Simulation summary

When Si vacancy in Mg2Si2As3P (C2) is calculated with r2SCAN with HSE06 band edges (remark: further charges may be stable), the ZPL of the conduction-band-to-defect transition (initial charge state +1) is 1.23 eV and the mean phonon energy E_ph for capture of an electron by the +1 charge state is 24 meV.
When the (10-10) surface of MgRh6As4 (P-6m2) (ending in Mg over 2 Rh and, on the other side, ending in Rh over 2 As) is calculated with DFT (r2SCAN), the mean surface excess energy per unit area is 1.39 J/m2 and the mean tensile surface stress τ (in-plane average) is 2.4 N/m.
When the (001) surface of ThIr2Si2 (I4/mmm) is calculated with DFT (r2SCAN), the work function φ is 2.6 eV.
We ran r2SCAN with HSE06 band edges on the N_S defect in ordered Mg0.4Zn0.6Se0.2S0.8 (I-4m2) (site 4f at 0 0.5 0.64) and found that its ZPL of the conduction-band-to-defect transition (initial charge state 0) is 2.69 eV, its relaxation energy E_rel (electron capture, initial charge 0) is 0.49 eV, its mean phonon energy E_ph for capture of an electron by the 0 charge state is 41 meV, its S (Huang–Rhys, lower bound) for e⁻ capture at q = 0 is 11.8, its configuration-coordinate crossing-point barrier for electron capture by the 0 charge state is 2.46 eV and its PL band maximum ħω_max for radiative capture of a CBM electron in charge state 0 is 2.20 eV.
We ran r2SCAN50 on K2UO4 (Cmmm) and found that its calculated minimum direct energy gap is 7.803 eV.
We ran r2SCAN+rVV10 on PbEu3I8 (P3m1) and found that its lead 6s occupation number per atom is 2.0, its Pb 6s-band center vs. VBM (occupied states) is -9.05 eV, its lead 6p occupation number per atom is 1.6, its europium 5d occupation number per atom is 1.3, its europium 4f occupation number per atom is 7.0 and its Eu 4f-band center vs. VBM (occupied states) is -0.14 eV.
We ran DFT (r2SCAN) on Mn4Nb2O9 (P-3c1) and found that its cell volume per atom is 12 Å³ per atom. In experiments on it, the volume is 10.96 Å³/atom (diffraction).
We ran DFT (r2SCAN) on TiTaCr (Imma) and found that its density of states at the Fermi level with spin-orbit coupling is 1.21 per eV per atom and its E_coh with spin-orbit coupling is 5.04 eV atom⁻¹.